Q: What does TPSS give for tetragonal Si3Sn [P-4m2, no. 115] (uniaxial strain ε = -2.4% along [100])?
A: The volume is 23.4 Å³ per atom.

Q: What does DFT-PBEsol give for 3C-GaP?
A: The volume is 20.1 Å³ per atom.
When GaP (F-43m) is measured, the volume is 20.24 Å³/atom (diffraction).

Task: estimate the DFT-r2SCAN result for monoclinic MnSb2Se4 [C2/m, no. 12].
Answer: volume 27.4 Å³ per atom

Task: estimate the WC result for rocksalt SrTe (+1.6% biaxial strain parallel to (001)).
Answer: volume 36.9 Å³ per atom

Q: What does DFT-r2SCAN give for HgRhF6 [R-3]?
A: The volume is 14.0 Å³ per atom.

Task: estimate the DFT-r2SCAN result for monoclinic BaO5RaTl2 [Cc, no. 9].
Answer: volume 18.8 Å³ per atom

Q: What does r²SCAN+rVV10 give for orthorhombic ORb2 [Pnma, no. 62]?
A: The volume is 22.9 Å³ per atom.
Experimentally, ORb2 (Fm-3m) has a volume of 25.52 Å³/atom (diffraction).

Q: What does DFT-PBEsol give for cubic Mo2RuW [Fm-3m, no. 225]?
A: The volume is 15.0 Å³ per atom.